Simulation summary

* rhombohedral K4 Pa3 Te8 Zr1 [R-3m, no. 166]: r2SCAN+rVV10 enthalpy of formation -1.2 eV/atom
* Li2CoZnH6 [Fm-3m]: GGA-PBEsol enthalpy of formation -0.2 eV/atom
* ZnMo2O7 [P21]: r²SCAN enthalpy of formation -2.0 eV/atom
* Hg4CdTeSe4 [I-4m2]: r2SCAN+rVV10 enthalpy of formation -0.3 eV/atom
* monoclinic Mg5 Nb1 O6 [C2/m, no. 12]: vdW-DF2 (remark: doubtful: a missing or small moment may come from starting with too little spin, or none) enthalpy of formation -2.7 eV/atom
* LaZnPS [R-3m]: PET-MAD-S 1.6 (machine-learned potential) enthalpy of formation -1.4 eV/atom
* rhombohedral Al1 Co4 Mn2 Si1 [R-3m, no. 166]: GGA-PBEsol enthalpy of formation -0.4 eV/atom
* monoclinic La4 O10 [C2/m, no. 12]: r²SCAN enthalpy of formation -2.6 eV/atom
* C15 GdPt2: PET-OMATPES (a learned potential that was trained on r2SCAN), at its own relaxed structure and not DFT's enthalpy of formation -1.2 eV/atom [expt.: formation enthalpy = -299.9 kJ/mol (powder, direct synthesis calorimetry)]
* cubic Cu1 F6 Hf1 [Fm-3m, no. 225]: r²SCAN enthalpy of formation -3.2 eV/atom
* orthorhombic Mo1 O8 Pa1 Y2 [Cmmm, no. 65]: r²SCAN enthalpy of formation -3.3 eV/atom
* orthorhombic In2 Te3 [Imm2, no. 44]: PET-OMat (a learned potential that was trained on PBE), at its own relaxed structure and not DFT's enthalpy of formation -0.3 eV/atom [expt.: In2 Te3 (F-43m): formation enthalpy = -47.4 kcal/mol (298 K, combustion calorimetry)]
* monoclinic Au1 Pa1 Te4 Tl1 [P2_1/m, no. 11]: r2SCAN+rVV10 enthalpy of formation -0.6 eV/atom
* hexagonal Al2 Ga6 Y1 [P6/mmm, no. 191]: PET-OMat-S (machine-learned potential) enthalpy of formation -0.1 eV/atom
* SrZnS2 [Pnma]: r²SCAN enthalpy of formation -1.7 eV/atom
* AgBiF4 [P4/mmm]: r2SCAN0 enthalpy of formation -2.2 eV/atom
* cubic In2 Mg1 S4 [Fd-3m, no. 227]: r2SCAN+rVV10 enthalpy of formation -1.1 eV/atom
* hexagonal Mn2 Mo3 O8 [P6_3mc, no. 186]: vdW-DF-cx enthalpy of formation -1.9 eV/atom
* marcasite-type RuP2 [Pnnm, no. 58]: SCAN enthalpy of formation -0.7 eV/atom
* tetragonal Au1 Hf1 Si2 [P4/nmm, no. 129]: rev-vdW-DF2 (remark: doubtful: it includes the strain energy of another functional's geometry) enthalpy of formation -0.3 eV/atom
* trigonal H6 Hg1 Pt1 Rb2 [P-3m1, no. 164]: r2SCAN+rVV10 enthalpy of formation -0.3 eV/atom
* BaSr5Mg6 [Cmmm]: r²SCAN enthalpy of formation 0.0 eV/atom
* orthorhombic Al2 Mg1 S4 [Pnma, no. 62]: r2SCAN+rVV10 enthalpy of formation -1.4 eV/atom
* rhombohedral K3 N8 O8 Sc4 Zr8 [R3m, no. 160]: r²SCAN enthalpy of formation -2.5 eV/atom